Computed values

We ran r²SCAN on U₃B₂C (space group P3m1) and found that its maximum atomic magnetic moment μ_max is 1.28 μB, its saturation magnetic polarisation J_s is 0.00 T, its Fermi-level spin polarization magnitude is 0.0 % and its magnetic energy difference ΔE = E_other − E_FM (lowest-energy other order) is -12 meV per magnetic atom. When Ba₂CoRuO₆ (space group P6₃mc) is calculated with r2SCANh, the maximum atomic magnetic moment μ_max is 1.52 μB, the saturation magnetic polarisation J_s is 0.00 T and the magnetic energy difference ΔE = E_other − E_FM (lowest-energy other order) is -28 meV per magnetic atom. When MnSe (space group P63mc) is calculated with r2SCAN+rVV10, the maximum atomic magnetic moment μ_max is 4.24 μB, the saturation magnetic polarisation J_s is 0.00 T and the magnetic energy difference ΔE = E_other − E_FM (lowest-energy other order) is -133 meV per magnetic atom. We ran HSE06 on Zn2FeO3 (space group Cmc21) and found that its maximum atomic magnetic moment μ_max is 3.32 μB, its saturation magnetic polarisation J_s is 0.00 T and its magnetic energy difference ΔE = E_other − E_FM (lowest-energy other order) is -5 meV per magnetic atom. When GdZnBr₄Cl (space group P4/n) is calculated with r²SCAN, the maximum atomic magnetic moment μ_max is 6.95 μB, the saturation magnetic polarisation J_s is 0.00 T and the magnetic energy difference ΔE = E_other − E_FM (lowest-energy other order) is -1 meV per magnetic atom. We ran r²SCAN on GdCoIr2B2 (space group P6/mmm) and found that its maximum atomic magnetic moment μ_max is 7.17 μB, its saturation magnetic polarisation J_s is 1.05 T and its Fermi-level spin polarization magnitude is 21 %. When FeScO₃ (space group Pnma) is calculated with r2SCAN+rVV10, the maximum atomic magnetic moment μ_max is 3.66 μB, the saturation magnetic polarisation J_s is 0.00 T and the magnetic energy difference ΔE = E_other − E_FM (lowest-energy other order) is -279 meV per magnetic atom. In the lab, FeScO3 (R3c) shows an ordered moment of 3.71 μB (for Fe, 5 K, neutron powder diffraction). We ran GGA-PBE on Sr₂CoO₂Cl₂ (space group I4/mmm) and found that its maximum atomic magnetic moment μ_max is 2.01 μB, its saturation magnetic polarisation J_s is 0.22 T, its Fermi-level spin polarization magnitude is 81 % and its magnetic energy difference ΔE = E_other − E_FM (lowest-energy other order) is 0.0 meV per magnetic atom. We ran r2SCAN+U on K₄GaCr₂F₁₂ (space group I4₁md) and found that its maximum atomic magnetic moment μ_max is 3.09 μB, its saturation magnetic polarisation J_s is 0.00 T and its magnetic energy difference ΔE = E_other − E_FM (lowest-energy other order) is -6.8 meV per magnetic atom. When LiMnRuBr₆ (space group R3) is calculated with r2SCAN+U+rVV10, the maximum atomic magnetic moment μ_max is 4.53 μB, the saturation magnetic polarisation J_s is 0.21 T and the magnetic energy difference ΔE = E_other − E_FM (lowest-energy other order) is 1 meV per magnetic atom. When ordered NiBr₀.₅Cl₁.₅ (space group R-3m) is calculated with r2SCAN+U, the maximum atomic magnetic moment μ_max is 1.68 μB, the saturation magnetic polarisation J_s is 0.36 T and the magnetic energy difference ΔE = E_other − E_FM (lowest-energy other order) is 2 meV per magnetic atom. When M2-phase VO₂ is calculated with r2SCAN+U (remark: the magnetic order is undecided), the maximum atomic magnetic moment μ_max is 0.85 μB, the saturation magnetic polarisation J_s is 0.39 T and the magnetic energy difference ΔE = E_other − E_FM (lowest-energy other order) is 0.0 meV per magnetic atom. When Ba₁₀O (space group P-4) is calculated with r²SCAN, the maximum atomic magnetic moment μ_max is 0.06 μB, the saturation magnetic polarisation J_s is 0.03 T and the Fermi-level spin polarization magnitude is 33 %. When Mn₂NCl (space group P-3m1) is calculated with r2SCAN+U+rVV10, the maximum atomic magnetic moment μ_max is 3.82 μB, the saturation magnetic polarisation J_s is 0.00 T, the Fermi-level spin polarization magnitude is 0.0 % and the magnetic energy difference ΔE = E_other − E_FM (lowest-energy other order) is -362.7 meV per magnetic atom. When CrMn₂Fe₂B₅ (space group Cmcm) is calculated with GGA-PBE, the maximum atomic magnetic moment μ_max is 1.70 μB, the saturation magnetic polarisation J_s is 1.04 T, the Fermi-level spin polarization magnitude is 16 % and the magnetic energy difference ΔE = E_other − E_FM (lowest-energy other order) is 49 meV per magnetic atom. We ran GGA-PBE on Fe₃Si (space group Pm-3m) and found that its maximum atomic magnetic moment μ_max is 2.13 μB, its saturation magnetic polarisation J_s is 1.59 T, its Fermi-level spin polarization magnitude is 71 % and its magnetic energy difference ΔE = E_other − E_FM (lowest-energy other order) is 32 meV per magnetic atom. In experiments on Fe3Si (Fm-3m), the ordered moment is 1.2 μB (for Fe) and the saturation magnetisation is 1.24 T. We ran r²SCAN on ZrV₂H₃ (space group R3m) (remark: the magnetic order is undecided) and found that its maximum atomic magnetic moment μ_max is 0.32 μB, its saturation magnetic polarisation J_s is 0.00 T, its Fermi-level spin polarization magnitude is 0.0 % and its magnetic energy difference ΔE = E_other − E_FM (lowest-energy other order) is -1 meV per magnetic atom. We ran r2SCAN+rVV10 on CaAgUCl₆ (space group P-3) and found that its maximum atomic magnetic moment μ_max is 2.75 μB and its saturation magnetic polarisation J_s is 0.17 T. When KInCr2F6 (space group I422) is calculated with r2SCAN+U, the maximum atomic magnetic moment μ_max is 3.10 μB, the saturation magnetic polarisation J_s is 0.00 T and the magnetic energy difference ΔE = E_other − E_FM (lowest-energy other order) is -3 meV per magnetic atom. We ran r²SCAN on CoPd₂Se₂ (space group Ibam) and found that its maximum atomic magnetic moment μ_max is 1.02 μB, its saturation magnetic polarisation J_s is 0.00 T, its Fermi-level spin polarization magnitude is 0.0 % and its magnetic energy difference ΔE = E_other − E_FM (lowest-energy other order) is -17 meV per magnetic atom. When BaVO₃ (space group P2₁/m) is calculated with r2SCAN+U, the maximum atomic magnetic moment μ_max is 0.73 μB. When Cs₂FeO₄ (space group P2₁/m) is calculated with GGA-PBE, the maximum atomic magnetic moment μ_max is 1.18 μB, the saturation magnetic polarisation J_s is 0.00 T and the magnetic energy difference ΔE = E_other − E_FM (lowest-energy other order) is -1 meV per magnetic atom. We ran r2SCAN+rVV10 on CsMn₄PSe₃ (space group Amm2) and found that its maximum atomic magnetic moment μ_max is 3.92 μB, its saturation magnetic polarisation J_s is 0.00 T and its magnetic energy difference ΔE = E_other − E_FM (lowest-energy other order) is -455 meV per magnetic atom. When MgMn₄GeAs₂ (space group Aem2) is calculated with r²SCAN, the maximum atomic magnetic moment μ_max is 4.08 μB, the saturation magnetic polarisation J_s is 0.00 T and the magnetic energy difference ΔE = E_other − E_FM (lowest-energy other order) is -370 meV per magnetic atom. When CoNi₁₁In₆ (space group Cm) is calculated with GGA-PBEsol, the maximum atomic magnetic moment μ_max is 1.30 μB, the saturation magnetic polarisation J_s is 0.00 T, the Fermi-level spin polarization magnitude is 0.0 % and the magnetic energy difference ΔE = E_other − E_FM (lowest-energy other order) is -6 meV per magnetic atom. When MnFeNi₂Sb₂ (space group P-4m2) is calculated with r2SCAN+rVV10, the maximum atomic magnetic moment μ_max is 4.00 μB, the saturation magnetic polarisation J_s is 0.99 T, the Fermi-level spin polarization magnitude is 26 % and the magnetic energy difference ΔE = E_other − E_FM (lowest-energy other order) is 46 meV per magnetic atom. We ran r²SCAN on K₂NbH₆ (space group P-62m) and found that its maximum atomic magnetic moment μ_max is 0.33 μB, its saturation magnetic polarisation J_s is 0.00 T and its magnetic energy difference ΔE = E_other − E_FM (lowest-energy other order) is -22 meV per magnetic atom. When WMn₈Ni (space group P4/m) is calculated with r²SCAN, the maximum atomic magnetic moment μ_max is 3.75 μB, the saturation magnetic polarisation J_s is 0.24 T, the Fermi-level spin polarization magnitude is 47 % and the magnetic energy difference ΔE = E_other − E_FM (lowest-energy other order) is -83.3 meV per magnetic atom. When Li₂MgCoN₂ (space group I-42d) is calculated with r²SCAN, the maximum atomic magnetic moment μ_max is 2.20 μB, the saturation magnetic polarisation J_s is 0.00 T and the magnetic energy difference ΔE = E_other − E_FM (lowest-energy other order) is -95 meV per magnetic atom. When Gd₆PdGa₃ (space group Cm) is calculated with r²SCAN, the maximum atomic magnetic moment μ_max is 7.36 μB, the saturation magnetic polarisation J_s is 2.15 T, the Fermi-level spin polarization magnitude is 3 % and the magnetic energy difference ΔE = E_other − E_FM (lowest-energy other order) is 19 meV per magnetic atom. When FeCo₃Ge₂ (space group Immm) is calculated with r²SCAN, the maximum atomic magnetic moment μ_max is 3.13 μB, the saturation magnetic polarisation J_s is 1.16 T, the Fermi-level spin polarization magnitude is 100 % and the magnetic energy difference ΔE = E_other − E_FM (lowest-energy other order) is 87.7 meV per magnetic atom. When Ba₂FeO₃ (space group P2₁/c) is calculated with HSE06, the maximum atomic magnetic moment μ_max is 3.21 μB, the saturation magnetic polarisation J_s is 0.00 T and the magnetic energy difference ΔE = E_other − E_FM (lowest-energy other order) is -5 meV per magnetic atom.